Calculated properties

| formula | symmetry | functional | remark | result | measured |
|---|---|---|---|---|---|
| Ca5SrS6 | C2/m | r²SCAN | - | highest phonon frequency ω_max 341 cm⁻¹; highest longitudinal-optic mode frequency at the Brillouin zone centre 341 cm⁻¹; mean vibrational frequency 193 cm⁻¹; Debye temperature from the mean phonon frequency 370 K; maximum phonon gap width Δω_max 0 cm⁻¹; ZPE 35.9 meV atom⁻¹ | - |
| 6R-tantalum(IV) selenide | - | r²SCAN+rVV10 | - | highest phonon frequency ω_max 272 cm⁻¹; mean vibrational frequency 159 cm⁻¹; Debye temperature from the mean phonon frequency 305 K; maximum phonon gap width Δω_max 27 cm⁻¹; ZPE 29.6 meV atom⁻¹ | TaSe2 (1T, commensurate CDW (star-of-David), triclinic AC stacking, P-1): Debye temperature = 206 K (single crystal, calorimetric, specific heat) |
| strontium tantalum oxynitride | Cc | r²SCAN | - | highest phonon frequency ω_max 1017 cm⁻¹; highest longitudinal-optic mode frequency at the Brillouin zone centre 1017 cm⁻¹; mean vibrational frequency 323 cm⁻¹; Debye temperature from the mean phonon frequency 619 K; ZPE 60.0 meV atom⁻¹ | - |
| SrNiS2O8 | R-3 | r²SCAN+U | - | highest phonon frequency ω_max 1210 cm⁻¹; highest longitudinal-optic mode frequency at the Brillouin zone centre 1202 cm⁻¹; mean vibrational frequency 488 cm⁻¹; Debye temperature from the mean phonon frequency 937 K; maximum phonon gap width Δω_max 336 cm⁻¹; ZPE 90.8 meV atom⁻¹ | - |
| MnSn(BO3)2 | R-3 | r²SCAN+U | - | highest phonon frequency ω_max 1383 cm⁻¹; highest longitudinal-optic mode frequency at the Brillouin zone centre 1383 cm⁻¹; mean vibrational frequency 532 cm⁻¹; Debye temperature from the mean phonon frequency 1020 K; maximum phonon gap width Δω_max 279 cm⁻¹; ZPE 98.9 meV atom⁻¹ | - |
| V2Fr3Br9 | P6_3/mmc | r²SCAN+U+rVV10 | - | highest phonon frequency ω_max 290 cm⁻¹; highest longitudinal-optic mode frequency at the Brillouin zone centre 290 cm⁻¹; mean vibrational frequency 106 cm⁻¹; Debye temperature from the mean phonon frequency 203 K; maximum phonon gap width Δω_max 61 cm⁻¹; ZPE 19.7 meV atom⁻¹ | - |
| ZnGd2O4 | C2/m | r²SCAN | - | highest phonon frequency ω_max 726 cm⁻¹; highest longitudinal-optic mode frequency at the Brillouin zone centre 726 cm⁻¹; mean vibrational frequency 291 cm⁻¹; Debye temperature from the mean phonon frequency 557 K; maximum phonon gap width Δω_max 18 cm⁻¹; ZPE 54.0 meV atom⁻¹ | - |
| dialuminum trisulfide | R-3c | r²SCAN | - | highest phonon frequency ω_max 487 cm⁻¹; highest longitudinal-optic mode frequency at the Brillouin zone centre 487 cm⁻¹; mean vibrational frequency 278 cm⁻¹; Debye temperature from the mean phonon frequency 534 K; maximum phonon gap width Δω_max 0 cm⁻¹; ZPE 51.8 meV atom⁻¹ | - |
| MgTe | P63/m | r²SCAN+rVV10 | - | highest phonon frequency ω_max 305 cm⁻¹; mean vibrational frequency 156 cm⁻¹; Debye temperature from the mean phonon frequency 300 K; maximum phonon gap width Δω_max 51 cm⁻¹; ZPE 29.1 meV atom⁻¹; constant-volume specific heat (Cv, 298 K) 0.309 kJ/(kg K) | - |
| Ru2Ba3O9 | R-3c | r²SCAN | may be too low, without LO-TO splitting | highest phonon frequency ω_max 762 cm⁻¹ | - |
| TbMoB4 | Pbam | r²SCAN | - | highest phonon frequency ω_max 874 cm⁻¹; mean vibrational frequency 470 cm⁻¹; Debye temperature from the mean phonon frequency 901 K; maximum phonon gap width Δω_max 60 cm⁻¹; ZPE 87.3 meV atom⁻¹; constant-volume specific heat (Cv, 298 K) 0.328 kJ/(kg K) | - |
| RhCa4O6 | R-3c | r²SCAN | may be too low, without LO-TO splitting | highest phonon frequency ω_max 635 cm⁻¹ | - |